Reported measurements

[measured] HoAl7Au3 (R-3c, hexagonal axes, 66 atoms per cell, diffraction): unit cell volume = 1161 Å³, or 17.58 Å³ per atom
[measured] Pd (Fm-3m, 4 atoms per cell, photographic X-ray diffraction): unit cell volume = 59.32 Å³, or 14.83 Å³ per atom
[measured] TlZnP3O9 (Pbcm, 56 atoms per cell, diffraction): unit cell volume = 789.7 Å³, or 14.10 Å³ per atom
[measured] Ho2Fe3Si5 (Sc2Fe3Si5 type, P4/mnc, 40 atoms per cell): unit cell volume = 587.3 Å³, or 14.68 Å³ per atom
[measured] ZrMo2 (Fd-3m, 24 atoms per cell): unit cell volume = 437.1 Å³, or 18.21 Å³ per atom
[measured] Cl (Cmce, 8 atoms per cell, 113 K, diffraction): unit cell volume = 230.9 Å³, or 28.86 Å³ per atom
[measured] CdS (P63mc, 4 atoms per cell, diffraction): unit cell volume = 100.5 Å³, or 25.12 Å³ per atom
[measured] AlNi (alloy, Pm-3m, Z = 1): unit cell volume = 24.06 Å³, or 12.03 Å³ per atom